First-principles data

r2SCAN+rVV10 predicts that TlCeCuSe3 (space group Cmcm) has an electron density of states mass of 21 m_e, an effective density of conduction states at 300 K of 2.4e+21 per cm³, a distance to the next conduction band of 0.00 eV, a hole mass of 1.9 m_e, a hole density of states mass of 2.9 m_e and an effective density of valence states at 300 K of 1.2e+20 per cm³. r2SCAN+rVV10 predicts that Sr3InAs3 (space group Pnma) has an electron density of states mass of 0.64 m_e, an effective density of conduction states at 300 K of 1.3e+19 per cm³, a distance to the next conduction band of 0.00 eV, a hole mass of 0.52 m_e, a hole density of states mass of 0.67 m_e and an effective density of valence states at 300 K of 1.4e+19 per cm³. r2SCAN+U predicts that CaInVF6 (space group P312) has an electron density of states mass of 24 m_e, an effective density of conduction states at 300 K of 3e+21 per cm³, a distance to the next conduction band of its spin of 1.60 eV, a distance to the conduction bottom of the other spin of 1.20 eV, a hole mass of 2.9 m_e and a hole density of states mass of 2.6 m_e. r²SCAN predicts that KNa2GaO3 (space group Pnma) has an electron density of states mass of 0.39 m_e, an effective density of conduction states at 300 K of 6.1e+18 per cm³, a distance to the next conduction band of 1.63 eV, a hole mass of 5.9 m_e, a hole density of states mass of 5.4 m_e and an effective density of valence states at 300 K of 3.1e+20 per cm³. r²SCAN predicts that ordered Mg0.75Cd0.125Zn0.125O (space group P4/mmm) has an electron density of states mass of 0.34 m_e, an effective density of conduction states at 300 K of 5e+18 per cm³, a distance to the next conduction band of 3.02 eV, a hole mass of 0.65 m_e, a hole density of states mass of 1.7 m_e and an effective density of valence states at 300 K of 5.4e+19 per cm³. r2SCAN+rVV10 predicts that ordered CdTe0.5S0.5 (space group R3m) has an electron density of states mass of 0.11 m_e, an effective density of conduction states at 300 K of 9.7e+17 per cm³, a distance to the next conduction band of 2.27 eV, a hole mass of 0.59 m_e, a hole density of states mass of 1.4 m_e and an effective density of valence states at 300 K of 4.2e+19 per cm³. r²SCAN gives KNa2MgH5 (space group Immm) an electron density of states mass of 0.90 m_e, an effective density of conduction states at 300 K of 2.2e+19 per cm³, a distance to the next conduction band of 0.98 eV, a hole mass of 1.1 m_e, a hole density of states mass of 2.0 m_e and an effective density of valence states at 300 K of 6.8e+19 per cm³. r²SCAN gives Hf2TiPt4Sb4 (space group I-42m) an electron density of states mass of 0.42 m_e, an effective density of conduction states at 300 K of 6.9e+18 per cm³, a distance to the next conduction band of 0.12 eV, a hole mass of 0.46 m_e, a hole density of states mass of 1.5 m_e and an effective density of valence states at 300 K of 4.8e+19 per cm³. r²SCAN gives half-Heusler LuNiSb (space group F-43m) an electron density of states mass of 2.6 m_e, an effective density of conduction states at 300 K of 1e+20 per cm³, a distance to the next conduction band of 1.69 eV, a hole mass of 0.30 m_e, a hole density of states mass of 0.93 m_e and an effective density of valence states at 300 K of 2.3e+19 per cm³. In the lab, LuNiSb (F-43m) shows a hole mass of 1.2 m_e (300 K, density-of-states mass). r²SCAN gives Nd2MgRuO6 (space group P21/c) an electron density of states mass of 7.9 m_e, an effective density of conduction states at 300 K of 5.6e+20 per cm³, a distance to the next conduction band of its spin of 0.00 eV, a distance to the conduction bottom of the other spin of 1.87 eV, a hole mass of 4.3 m_e and a hole density of states mass of 8.1 m_e. r2SCAN+rVV10 gives Tl3PuS3 (space group P21/m) an electron density of states mass of 0.40 m_e, an effective density of conduction states at 300 K of 6.4e+18 per cm³, a distance to the next conduction band of its spin of 0.00 eV, a distance to the conduction bottom of the other spin of 0.05 eV, a hole mass of 1.1 m_e and a hole density of states mass of 1.7 m_e. r²SCAN gives barium zinc oxysulfide (BaZnOS) (space group Pca21) an electron density of states mass of 0.31 m_e, an effective density of conduction states at 300 K of 4.4e+18 per cm³, a distance to the next conduction band of 0.64 eV, a hole mass of 1.1 m_e, a hole density of states mass of 5.1 m_e and an effective density of valence states at 300 K of 2.9e+20 per cm³. r2SCAN+rVV10 predicts that C12H17Cl2N2O3Re (space group P1) has an electron density of states mass of 8.8 m_e, an effective density of conduction states at 300 K of 6.5e+20 per cm³, a distance to the next conduction band of 0.01 eV, a hole mass of 37 m_e, a hole density of states mass of 13 m_e and an effective density of valence states at 300 K of 1.2e+21 per cm³. r2SCAN+rVV10 gives C17H11Cl2CuN3 (space group P-1) an electron density of states mass of 16 m_e, an effective density of conduction states at 300 K of 1.7e+21 per cm³, a distance to the next conduction band of its spin of 0.45 eV, a hole mass of 19 m_e, a hole density of states mass of 9.6 m_e and an effective density of valence states at 300 K of 7.4e+20 per cm³. r²SCAN gives Na2CoH5 (space group P4/mmm) an electron density of states mass of 2.6 m_e, an effective density of conduction states at 300 K of 1.1e+20 per cm³, a distance to the next conduction band of 3.40 eV, a hole mass of 13 m_e, a hole density of states mass of 46 m_e and an effective density of valence states at 300 K of 7.8e+21 per cm³. r2SCAN+rVV10 predicts that silicon arsenide (SiAs) (space group R-3m) has an electron density of states mass of 1.2 m_e, an effective density of conduction states at 300 K of 3.1e+19 per cm³, a distance to the next conduction band of 0.15 eV, a hole mass of 0.31 m_e, a hole density of states mass of 0.45 m_e and an effective density of valence states at 300 K of 7.6e+18 per cm³. r2SCAN+rVV10 gives Tl2PrPmSe4 (space group P2/m) an electron density of states mass of 1.3 m_e, an effective density of conduction states at 300 K of 3.8e+19 per cm³, a distance to the next conduction band of 0.05 eV, a hole mass of 0.29 m_e, a hole density of states mass of 0.29 m_e and an effective density of valence states at 300 K of 3.9e+18 per cm³. r²SCAN predicts that bixbyite-type thulium(III) sulfide has an electron density of states mass of 0.57 m_e, an effective density of conduction states at 300 K of 1.1e+19 per cm³, a distance to the next conduction band of 0.55 eV, a hole mass of 1.5 m_e, a hole density of states mass of 3.2 m_e and an effective density of valence states at 300 K of 1.4e+20 per cm³. r²SCAN predicts that ZnCm2(SO4)2(TeO3)2 (space group P-1) has an electron density of states mass of 9.2 m_e, an effective density of conduction states at 300 K of 7.1e+20 per cm³, a distance to the next conduction band of its spin of 0.03 eV, a hole mass of 19 m_e, a hole density of states mass of 15 m_e and an effective density of valence states at 300 K of 1.5e+21 per cm³. r²SCAN predicts that Cs3AgF6 (space group I4/mmm) has an electron density of states mass of 1.4 m_e, an effective density of conduction states at 300 K of 4.2e+19 per cm³, a distance to the next conduction band of 4.90 eV, a hole mass of 2.0 m_e, a hole density of states mass of 7.9 m_e and an effective density of valence states at 300 K of 5.5e+20 per cm³. r²SCAN predicts that BaAgF6 (space group P-1) has an electron density of states mass of 9.8 m_e, an effective density of conduction states at 300 K of 7.7e+20 per cm³, a distance to the next conduction band of its spin of 0.29 eV, a hole mass of 25 m_e, a hole density of states mass of 21 m_e and an effective density of valence states at 300 K of 2.4e+21 per cm³. r²SCAN gives CuZnRhF6 (space group P42nm) an electron density of states mass of 3.2 m_e, an effective density of conduction states at 300 K of 1.4e+20 per cm³, a distance to the next conduction band of 0.00 eV, a hole mass of 40 m_e, a hole density of states mass of 40 m_e and an effective density of valence states at 300 K of 6.3e+21 per cm³. r2SCAN+rVV10 predicts that La7MnCl12 (space group R-3) has an electron density of states mass of 6.9 m_e, an effective density of conduction states at 300 K of 4.5e+20 per cm³, a distance to the next conduction band of its spin of 0.09 eV, a hole mass of 13 m_e, a hole density of states mass of 7.0 m_e and an effective density of valence states at 300 K of 4.7e+20 per cm³. r2SCAN+rVV10 gives C6H8ClN3O5 (space group P-1) an electron density of states mass of 8.4 m_e, an effective density of conduction states at 300 K of 6.2e+20 per cm³, a distance to the next conduction band of 0.17 eV, a hole mass of 13 m_e, a hole density of states mass of 10 m_e and an effective density of valence states at 300 K of 8.2e+20 per cm³.